Volume: theory against experiment

Cu3SbSe4 (I-42m). Experiment gives 22.59 Å³/atom (diffraction). Calculations give 22.13 Å³/atom with PBEsol, 22.89 Å³/atom with PBE0 and 22.94 Å³/atom with HSE06.

LiClO4·3H2O (P63mc). Measurements give 9.38 Å³/atom (diffraction). Calculations give 8.68 Å³/atom with r²SCAN+rVV10 and 8.82 Å³/atom with r²SCAN+D4.

perovskite RbUO3. Experiment gives 16.15 Å³/atom (diffraction). Calculations give 16.02 Å³/atom with PBEsol, 16.09 Å³/atom with PBE0 and 16.08 Å³/atom with HSE06.

ZrSi (Cmcm). Experiment gives 17.49 Å³/atom (diffraction). Calculations give 20.78 Å³/atom with r²SCAN, 20.06 Å³/atom with PBEsol and 20.68 Å³/atom with PBE.

NaTl2RhF6 (Fm-3m). Measurements give 15.49 Å³/atom (diffraction). Calculations give 16.3 Å³/atom with PBE, 15.26 Å³/atom with r²SCAN and 15.14 Å³/atom with PBEsol.

KCoP3O9 (P-6c2). Measurements give 13.25 Å³/atom (298 K, diffraction). Calculations give 13.4 Å³/atom with r²SCAN+U.

ZnH4C4O4 (C2/c). Measurements give 10.05 Å³/atom (125 K, diffraction). Calculations give 9.4 Å³/atom with r²SCAN+rVV10 and 10.34 Å³/atom with r²SCAN.

beta-Li3TaO4 (C2/c). Experiment gives 9.43 Å³/atom (293 K, diffraction) and 9.39 Å³/atom (diffraction). Calculations give 9.274 Å³/atom with PBEsol, 9.32 Å³/atom with HSE06 and 9.29 Å³/atom with the RPA on the volume (on r²SCAN's orbitals).

C2H7O8PSr (P21/c). Measurements give 9.66 Å³/atom (298 K, diffraction). Calculations give 9.32 Å³/atom with r²SCAN+rVV10.

NiTi3S6 (P-31c). Measurements give 16.95 Å³/atom (diffraction). Calculations give 17.15 Å³/atom with r²SCAN.

double perovskite Sr2NiReO6. In the lab it is 12.17 Å³/atom (diffraction). Calculations give 12.06 Å³/atom with r²SCAN+U+rVV10, 12.58 Å³/atom with PET-OMat-S (machine-learned potential) and 12.11 Å³/atom with r²SCAN.

Sr5NbN5 (Pbcm). In the lab it is 19.22 Å³/atom (diffraction). Calculations give 19.14 Å³/atom with r²SCAN and 19.33 Å³/atom with HSE06.

aplowite (CoSO4·4H2O). In the lab it is 8.87 Å³/atom (diffraction). Calculations give 8.46 Å³/atom with r²SCAN+U+rVV10.

ErIrSi (Pnma). Measurements give 17.39 Å³/atom (diffraction). Calculations give 17.44 Å³/atom with r²SCAN.

C7H16F3NO3S (P-1). In the lab it is 10.01 Å³/atom (173 K, diffraction). Calculations give 9.444 Å³/atom with PET-OMAD-S+D3(BJ) (machine-learned potential), 9.393 Å³/atom with HSE06+D3 and 9.369 Å³/atom with rVV10.

1T'-TaTe2. Experiment gives 26.32 Å³/atom (diffraction). Calculations give 27.99 Å³/atom with PBE, 27.81 Å³/atom with r²SCAN and 25.05 Å³/atom with LDA.